Crystal & Space group & Case & measured & Functional & Remark & Result \\
\hline
Hf2Ti4N3S3 & C2/c & - & - & DFT (r2SCAN) & - & V_zz at the Hf nucleus 2.14 ×10²¹ V/m²; η_Q(Hf) 0.39; abs(C_Q) for Hf 174 MHz; position of the highest-frequency peak in the hafnium NQR spectrum 36.7 MHz \\
ordered RbMg0.5Zn0.5Bi & Ibam & - & - & r2SCAN+rVV10 & - & V_zz at the Rb nucleus 1.14 ×10²¹ V/m²; η_Q(Rb) 0.56; abs(C_Q) for Rb 3.69 MHz; position of the highest-frequency peak in the rubidium NQR spectrum 1.94 MHz; V_zz at the Mg nucleus -0.32 ×10²¹ V/m²; η_Q(Mg) 0.10 \\
Hf2Ti4NiSb & Pm & +1.6% biaxial strain in the (100) plane, other dimensions held & - & DFT (PBEsol) & - & density of states N(E) averaged over approximately E_F ± 0.2 eV 1.020 states/eV per atom; strain energy 8.042 meV per atom; ⟨σ_∥⟩ (tension positive) 4.489 GPa \\
Hf2S & P6_3/mmc & +1.5% biaxial strain in the (0001) plane, other dimensions held & - & MACE-MPA-0 (machine-learned potential) & - & strain energy 9.773 meV per atom; ⟨σ_∥⟩ (tension positive) 5.129 GPa \\
MgNb2Si2 & P4/mbm & - & - & DFT (r2SCAN) & - & enthalpy of formation -0.48 eV/atom \\
LaCo3Zn2 & P6/mmm & - & - & DFT (r2SCAN) & - & maximum ρλ over the transport axes 19.3 ×10⁻¹⁶ Ω m²; current spin polarisation P 38 % \\
YAg3F7 & Cm & - & - & DFT (r2SCAN) & elastically unstable & density ρ 5.45 g/cm^3 \\
CsMoH2Br8 & P-1 & - & - & r2SCAN+U+rVV10 & - & magnetic ordering (Curie) temperature 12 K; molecular-field ordering temperature 22 K; Curie–Weiss temperature 22 K; spin wave (SW) bandwidth W_SW 23 meV; spin-wave stiffness 47 meV Å²; exchange stiffness constant 0.06 pJ/m \\
HfTiWPd & P4mm & - & - & SevenNet-0 (machine-learned potential) & - & bulk modulus B_0 167 GPa \\
amorphous Si85Sc15 oxynitride with 27% N & - & - & - & hybrid DFT (HSE06) & a learned potential made the glass & computed band gap including tail states 4.529 eV \\
RuPdZnSn & Pmmm & - & - & DFT (r2SCAN) & - & real part ε_1 of the complex permittivity for 633 nm light 0.78; ε_2 at 633 nm 14 \\
Mg3As2 & I-42d & - & Mg3As2 (phase not stated): formation enthalpy = -440 kJ/mol (298 K, Knudsen effusion mass spectrometry) & r2SCAN+rVV10 & - & enthalpy of formation -0.75 eV/atom \\
monoclinic La2SiO5 & - & - & - & an estimate of Ce³⁺'s light (PBEsol ΔSCF and a learned potential's force constants, scaled to measurement) & - & estimated photon energy of 5d → 4f emission from trivalent cerium 3.40 eV \\
VAlAsO & P4/nmm & - & - & DFT (r2SCAN) & - & density ρ 5.16 g/cm^3 \\
BaAg6Se4 & I4/mmm & - & - & GW (G₀W₀@HSE06) & - & Z(VBM) 0.70; quasiparticle residue at the bottom of the conduction band 0.72 \\
C9H20N2O4 & Cmc21 & - & - & r2SCAN+rVV10 & - & electron density-of-states effective mass 10 m_0; effective DOS N_c (T = 300 K) 8.2e+20 cm^-3; energy of the next conduction band above the lowest one 0.00 eV; density of states effective mass of holes 34 m_0; hole effective density of states (Nv) at 300 K 4.9e+21 cm^-3; energy separation ΔE to the next valence band 0.00 eV \\
Ta3Ir5 & Cmmm & neutral Ir vacancy (site 1 of 3), 32-atom cell, Ir-rich & - & hybrid DFT (HSE06) & doubtful: it includes the strain energy of another functional's geometry & ΔE_f 2.37 eV \\
tetragonal CsAuCl3 perovskite & I4/mmm & - & - & r2SCAN with spin–orbit coupling & The undoped crystal's own electrons and holes change the coefficient by 10 μV/K or more up to 10¹⁸ per cm³ at 600 K and up to 10¹⁹ at 900 K, and the second set's often at heavier doping and lower temperature too. Those values, of which some even have their sign reversed, hang on the gap, and on giving electrons and holes the same relaxation time. r2SCAN usually makes a gap too narrow. HSE06 gives these bands a gap of 0.94 eV & intrinsic charge-carrier density (n_i, 300 K) 1.3e+15 cm^-3; intrinsic charge-carrier density (n_i, 600 K) 6e+17 cm^-3; intrinsic charge-carrier density (n_i, 900 K) 6.2e+18 cm^-3 \\
B20 RhSi & P213 & - & - & DFT (r2SCAN) & - & reflectance dip wavelength 670 nm; dip reflectivity R_dip 35 % \\
Nb3W3Al2 & R32 & - & - & DFT (PBEsol) & - & density of states N(E) averaged over approximately E_F ± 0.4 eV 0.949 states/eV per atom \\
Tl3TmBi2Te6 & C2/m & - & - & r2SCAN+rVV10 & - & Tm–Te nearest-neighbor distance 3.06 Å; Bi–Te nearest-neighbor distance 3.14 Å; Tl–Te nearest-neighbor distance 3.38 Å \\
ZrSiO4 & I41/amd & N on O's site & - & DFT (r2SCAN) & the host may rearrange around N_O(+4) & charge-state transition level (4+/2+) referenced to the VBM 0.14 eV \\
Ge2H7N3O2 & P-1 & - & - & rVV10 & - & lowest zone-center optical phonon frequency (negative if imaginary) 26.64 cm⁻¹ \\
Co3Y–amorphous SiO2 interface & - & - & - & DFT (r2SCAN) & a learned potential made the glass & effective work function of the metal on the dielectric 3.30 eV; work function Φ of the detached electrode 2.81 eV; unrelaxed work of separation 2.28 J m-2 \\
Ni2GeSi & P21/m & - & - & DFT (r2SCAN) & - & Ni 3d electron count per atom (filled states) 8.9; nickel 3d band centre (filled states only, Fermi level at zero) -2.82 eV; Ge 4s electron count per atom (filled states) 1.5; germanium 4s band centre (filled states only, Fermi level at zero) -9.27 eV; Ge 4p electron count per atom (filled states) 2.9; germanium 4p band centre (filled states only, Fermi level at zero) -4.39 eV \\
monoclinic ZrO2 & P21/c & F on O's site next to a vacancy of Zr & - & DFT (r2SCAN) & the host may rearrange around F_O–v_Zr(0); F_O–v_Zr can rearrange into a lower defect & metastable charge-state transition level (0/−) referenced to the VBM 1.05 eV \\
ScAu4Si2 & Cmmm & - & - & DFT (r2SCAN) & - & first-neighbor distance r(Si–Si) 2.25 Å; Au–Si nearest-neighbor distance 2.44 Å; Sc–Au nearest-neighbor distance 3.16 Å \\
CuZn(110) on X1 oxyorthosilicate-type La2SiO5(−101) & - & - & - & r2SCAN+rVV10 with HSE06 band edges & - & φ_Bn 2.66 eV \\
AlPTe3Se & P1 & - & - & r2SCAN+D3(BJ)-ATM & - & mean atomic volume 31.1 Å3/atom \\
beta-CuAlO2 & - & - & CuAlO2 (R-3m): volume = 10.04 Å³/atom (diffraction) & DFT (PBEsol) & - & mean atomic volume 10.9 Å3/atom \\
ZrPO4 & Cm & - & - & DFT (r2SCAN) & - & ratio of bulk to shear moduli (K/G) 1.67; longitudinal wave velocity 6.50 km s⁻¹; transverse sound velocity 3.75 km s⁻¹; average sound speed v_avg 4.16 km s⁻¹; T_Debye 517 K; minimum lattice thermal conductivity 1.4 W m-1 K-1 \\
Mg2Pb3S3Se2 & Imm2 & at 6 GPa & - & hybrid DFT (HSE06) & - & computed direct gap E_g,dir 1.002 eV \\